* MgHg (Pm-3m): DFT-LDA calculated bandgap energy 0.00 eV; vs experiment: band gap = 0 eV (B2, CsCl type, a metal, no gap)
* LiCaYF6 (P-3): r²SCAN calculated bandgap energy 9.06 eV
* zinc-blende ZnSe (F-43m): GW (G0W0@PBE) calculated bandgap energy 2.39 eV; vs experiment: band gap = 2.7 eV (p-type)
* ordered Mg0.5Cd0.5Se (P-4m2): HSE06@PBE calculated bandgap energy 2.38 eV
* RbLaZr2O6 (Amm2): GGA-PBE calculated bandgap energy 3.19 eV
* Ga2BAs3 (Imm2): GW (G0W0@PBE) calculated bandgap energy 0.98 eV
* Pb3AlF9 (R-3): r2SCAN+rVV10 calculated bandgap energy 5.25 eV
* cubic Cs2CuSbCl6: HSEsol calculated bandgap energy 1.67 eV; vs experiment: Cs2CuSbCl6 (double perovskite, Fm-3m): optical gap = 1.5 eV (film, 298 K, direct, UV-Vis Tauc plot)
* LaCuSe2 (P21/c): DD-r2SCANH with spin-orbit coupling calculated bandgap energy 1.76 eV
* SrAuSb (P6_3/mmc): HSEsol calculated bandgap energy 0.00 eV
* Mn2SbBi (P-6m2), (11-20) surface, 6.3 Å film: GGA-PBE calculated bandgap energy 0.00 eV
* KYMgCl6 (P312): r2SCANh calculated bandgap energy 6.16 eV
* CaIn4Cl6 (P4/mnc): DD-r2SCANH with spin-orbit coupling calculated bandgap energy 2.94 eV
* Sb3AsO2S4 (P1): r2SCAN+D4 calculated bandgap energy 1.06 eV
* CaLaGaO4 (Pnma): HSE calculated bandgap energy 5.14 eV
* Li2BaSn (P63mc): r²SCAN calculated bandgap energy 0.00 eV
* La2Cu2O2SeS (P4mm): HSE calculated bandgap energy 2.82 eV
* MgF2 (I4_1/amd): r²SCAN calculated bandgap energy 8.03 eV; vs experiment: MgF2 (P42/mnm): optical gap = 11.8 eV (single crystal, approximate one-photon absorption edge)
* K4ZnAs2 (R-3m), -1% biaxial strain parallel to (0001): HSE06@PBE calculated bandgap energy 1.42 eV
* Ag4PbP10 (R3m): MS2 (remark: doubtful: so small a gap may close between the k-points) calculated bandgap energy 0.08 eV
* ZnIn2O4 (Fd-3m), at the lattice parameters of ZnGa2O4: revPBE+D3(BJ) calculated bandgap energy 2.19 eV
* Cr4SiS8 (F-43m): GGA-PBE calculated bandgap energy 0.67 eV
* luzonite-type In3GaAs4 (P-43m), -1.5% uniaxial strain along [110]: DFT-LDA calculated bandgap energy 0.00 eV; vs experiment: unstrained In0.75Ga0.25As (alloy, F-43m): band gap = 0.57 eV (12 K, band-to-band photoluminescence peak)
* Ba2Mg14Al3 (R-3m): GGA-PBEsol calculated bandgap energy 0.00 eV